Calculations on O5Ta2 (Cmmm) (at p = 1.5 GPa) with PET-OMAD-S (machine-learned potential) yield a lowest Γ-point phonon frequency excluding acoustic modes (imaginary reported as negative) of 21.55 1/cm, a coefficient of linear expansion at 300 K averaged over the three principal axes of -1.477 ppm/K, a Grüneisen coefficient at a temperature of 300 K of -0.434, a C_p at 300 K of 133.35 J/(mol K) and a third-law entropy at 298.15 K of 145.25 J/(mol K). As measured, O5Ta2 (phase not stated) at ambient pressure has a linear thermal expansion coefficient of 0.8 10⁻⁶/K (300 to 673 K), a heat capacity of 135.1 J/(mol K) (298 K) and a standard entropy of 34.2 cal/(mol K) (298 K). With r2SCAN meta-GGA, we obtain for Ag3Bi4O12 (Im-3) an energy above hull (E_hull) of 35 meV atom⁻¹, an atomization energy per atom of 3.44 eV/atom, a N(E_F) of 0.24 per eV per atom, an unrenormalised electronic heat capacity coefficient of 10.8 mJ/(mol K²), a crystallographic density D_x of 8.08 g/cc and a formation energy per atom including spin-orbit coupling of -0.608 eV/atom. With PBEsol+DMFT, we obtain for orthorhombic MoO3Sr ([100]–[001] shear strain: +2.25%) a γ_el of 6.730 mJ/(mol K²). Experimentally, MoO3Sr (Imma) has a Sommerfeld coefficient of 7.9 mJ/(mol K²) (roughly, from the heat capacity, on single crystals). With PBEsol+DMFT, we obtain for orthorhombic NiGe (Pnma) a γ_el of 1.436 mJ/(mol K²). With r2SCAN meta-GGA, we obtain for Au3Ba2Sn (Pmm2) an energy above hull (E_hull) of 42 meV atom⁻¹, an atomization energy per atom of 3.70 eV/atom, a N(E_F) of 0.37 per eV per atom, an unrenormalised electronic heat capacity coefficient of 5.28 mJ/(mol K²), a crystallographic density D_x of 9.25 g/cc and a formation energy per atom including spin-orbit coupling of -0.764 eV/atom. With r2SCAN meta-GGA, we obtain for InN4Sc2Y (Cmmm) a lowest Γ-point phonon frequency excluding acoustic modes (imaginary reported as negative) of 127.5 1/cm, a coefficient of linear expansion at 300 K averaged over the three principal axes of 9.560 ppm/K, a Grüneisen coefficient at a temperature of 300 K of 2.088, a C_p at 300 K of 162.96 J/(mol K) and a third-law entropy at 298.15 K of 159.36 J/(mol K). Calculations on FrYbTe2 (R-3m) with r2SCAN+rVV10 yield an energy above hull (E_hull) of 45 meV atom⁻¹, a N(E_F) of 0.99 per eV per atom, an unrenormalised electronic heat capacity coefficient of 9.32 mJ/(mol K²), a crystallographic density D_x of 6.84 g/cc and a formation energy per atom including spin-orbit coupling of -1.457 eV/atom. Calculations on CaFe2AsN (Cmcm) with r2SCAN meta-GGA yield an energy above hull (E_hull) of 0.0 meV atom⁻¹, an atomization energy per atom of 4.49 eV/atom, a N(E_F) of 0.06 per eV per atom, an unrenormalised electronic heat capacity coefficient of 0.75 mJ/(mol K²) and a crystallographic density D_x of 5.56 g/cc. With r2SCAN meta-GGA, we obtain for B6P (R-3m) an isochoric molar heat capacity at 50 K of 0.7 J/(mol K), an isochoric molar heat capacity at 100 K of 9.1 J/(mol K), an isochoric molar heat capacity at 200 K of 43.4 J/(mol K), an isochoric molar heat capacity at 298 K of 79.8 J/(mol K), an isochoric molar heat capacity at 600 K of 137.9 J/(mol K) and an isochoric molar heat capacity at 1000 K of 159.6 J/(mol K). With r2SCAN meta-GGA, we obtain for As4Hf2ScZr (P2/m) an energy above hull (E_hull) of 43 meV atom⁻¹, an atomization energy per atom of 5.51 eV/atom, a N(E_F) of 0.42 per eV per atom, an unrenormalised electronic heat capacity coefficient of 7.92 mJ/(mol K²), a crystallographic density D_x of 8.23 g/cc and a formation energy per atom including spin-orbit coupling of -1.271 eV/atom. Calculations on Y2Zn17 (R-3m) with r2SCAN meta-GGA yield a S_vib(50 K) of 74 J/(mol K), a S_vib(100 K) of 251 J/(mol K), a S_vib(200 K) of 522 J/(mol K), a S_vib(298 K) of 699 J/(mol K), a S_vib(600 K) of 1022 J/(mol K) and a S_vib(1000 K) of 1264 J/(mol K). Calculations on CNTiW (R3m) (at p = 7.5 GPa) with PBEsol+DMFT yield a γ_el of 3.060 mJ/(mol K²).